DFT results

Co2Cu2In2BiSb (P1) / r2SCAN / lattice constant a: 3.953 Å / lattice constant b: 5.245 Å / lattice constant c: 6.631 Å / density: 9.727 g/cm³ / mean distance to the nearest neighbour: 2.591 Å
GeSiO4 (P-421m) / PBEsol / lattice constant a: 4.305 Å / lattice constant c: 5.581 Å / density: 5.289 g/cm³ / mean distance to the nearest neighbour: 1.795 Å / shortest distance from O to its first shell of neighbours: 1.779 Å / longest distance from O to its first shell of neighbours: 1.891 Å
HfZrTi2As2 (I4mm) / r2SCAN / lattice constant a: 3.762 Å / lattice constant c: 14.81 Å / density: 8.164 g/cm³ / mean distance to the nearest neighbour: 2.703 Å / shortest distance from Hf to its first shell of neighbours: 2.758 Å / longest distance from Hf to its first shell of neighbours: 2.834 Å
orthorhombic yttrium orthoferrite (Pnma) / RPBE / lattice constant a: 5.688 Å / lattice constant b: 7.750 Å / lattice constant c: 5.337 Å [experimental value: a = 5.594, b = 7.612, c = 5.281 Å (orthorhombic perovskite, powder, 300 K, Pnma setting, XRD Rietveld refinement, on the paper's own axes)]
Mg5CuNi2O8 (P4/mmm) / r2SCAN (remark: doubtful) / lattice constant a: 4.198 Å / lattice constant c: 8.373 Å / density: 4.844 g/cm³ / mean distance to the nearest neighbour: 2.081 Å
Mg2CuInSe4 (P1), Cm order with 46% unlike pairs / r2SCAN / lattice constant a: 4.174 Å / lattice constant b: 7.216 Å / lattice constant c: 7.930 Å / density: 4.435 g/cm³ / mean distance to the nearest neighbour: 2.501 Å
CsScH2P2O8 (P21/c), +1.5% uniaxial strain along [100] / r2SCAN / lattice constant a: 5.455 Å / lattice constant b: 9.151 Å / lattice constant c: 14.64 Å / density: 3.371 g/cm³ / mean distance to the nearest neighbour: 1.518 Å / shortest distance from P to its first shell of neighbours: 1.516 Å [experimental value: CsScH2P2O8 (P21/c): a = 5.364, b = 9.16, c = 14.705 Å (single crystal, 295 K, single-crystal X-ray diffraction, on the paper's own axes)]
natrotantite (Na2Ta4O11) / optB88-vdW / lattice constant a: 6.244 Å / lattice constant c: 36.891 Å [experimental value: a = 6.198 Å (natrotantite)]
TiPd2 (I4/mmm), -3% uniaxial strain along [001] / r2SCAN / lattice constant a: 3.283 Å / lattice constant c: 8.408 Å / density: 9.553 g/cm³ / mean distance to the nearest neighbour: 2.681 Å / shortest distance from Pd to its first shell of neighbours: 2.681 Å / longest distance from Pd to its first shell of neighbours: 3.283 Å [experimental value: unstrained TiPd2 (MoSi2 type, I4/mmm): a = 3.24, c = 8.48 Å]
Cu2CdGeS2Te2 (Fmm2) / r2SCAN / lattice constant a: 8.243 Å / lattice constant b: 8.293 Å / lattice constant c: 11.22 Å / density: 5.468 g/cm³ / mean distance to the nearest neighbour: 2.416 Å
La2PbCl2 (P-3m1) / r²SCAN+D3(BJ) / lattice constant a: 4.698 Å / lattice constant c: 8.048 Å
Ge2MnTe4 (R-3m), +1% biaxial strain in the (0001) plane / r²SCAN+rVV10 / lattice constant a: 4.037 Å / lattice constant c: 41.03 Å / density: 6.114 g/cm³ / mean distance to the nearest neighbour: 2.772 Å / shortest distance from Mn to its first shell of neighbours: 2.779 Å / longest distance from Mn to its first shell of neighbours: 2.779 Å
YLuH2O2S2 (Pm) / r2SCAN / lattice constant a: 5.406 Å / lattice constant b: 3.878 Å / lattice constant c: 6.271 Å / density: 4.989 g/cm³ / mean distance to the nearest neighbour: 1.738 Å / β of the conventional cell: 113.6 °
chalcopyrite silver indium telluride / r2SCAN / lattice constant a: 6.524 Å / lattice constant c: 12.823 Å [experimental value: a = 6.457, c = 12.652 Å (chalcopyrite, powder X-ray diffraction)]
carbon (Fd-3m) / r²SCAN+D3 / lattice constant a: 3.553 Å [experimental value: a = 3.56 Å (diamond, 298 K)]
TaAu2 (Immm) / PBEsol / lattice constant a: 2.914 Å / lattice constant b: 4.113 Å / lattice constant c: 8.405 Å / density: 18.95 g/cm³ / mean distance to the nearest neighbour: 2.791 Å
wurtzite AlN (P63mc) / revTPSS / lattice constant a: 3.117 Å / lattice constant c: 4.994 Å [experimental value: a = 3.111, c = 4.978 Å (wurtzite, 298 K)]
ThSi2-type BaGe2 (I41/amd) / vdW-DF3-opt2 / lattice constant a: 4.756 Å / lattice constant c: 14.771 Å [experimental value: a = 4.755, c = 14.731 Å (diffraction)]
Mg3La4Y (P4/mmm), Lu atom occupying an Y lattice site (LuY), 1 in 4 / r2SCAN / lattice constant a: 3.960 Å / lattice constant c: 16.57 Å / mean distance from the doped site to its 14 nearest neighbours: 3.815 Å / change in volume per atom: -0.452 %
Ga6AlInAs7Sb (Cm), -1% uniaxial strain along [001] / r2SCAN / lattice constant a: 13.44 Å / lattice constant b: 8.184 Å / lattice constant c: 6.988 Å / density: 5.213 g/cm³ / mean distance to the nearest neighbour: 2.472 Å / shortest distance from Sb to its first shell of neighbours: 2.589 Å
Co4Si (I4/m), no spin / r2SCAN / lattice constant a: 5.397 Å / lattice constant c: 3.468 Å / density: 8.673 g/cm³ / mean distance to the nearest neighbour: 2.394 Å
Co2Ga2Sn (P-3m1) / r2SCAN / lattice constant a: 4.184 Å / lattice constant c: 4.871 Å / density: 8.455 g/cm³ / mean distance to the nearest neighbour: 2.411 Å / shortest distance between two atoms: 2.385 Å
Cd2Si2PSbAs2 (C2) / HSE06 / lattice constant a: 12.42 Å / lattice constant b: 5.962 Å / lattice constant c: 5.991 Å / density: 4.909 g/cm³ / mean distance to the nearest neighbour: 2.404 Å / β of the conventional cell: 117.1 °
ordered WS1.5Te0.5 (P3m1), -2% uniaxial strain along [11-20] / r²SCAN+D3(BJ) / lattice constant a: 3.244 Å / lattice constant c: 12.88 Å / density: 8.474 g/cm³ / mean distance to the nearest neighbour: 2.453 Å / shortest distance from S to its first shell of neighbours: 2.395 Å / longest distance from S to its first shell of neighbours: 2.430 Å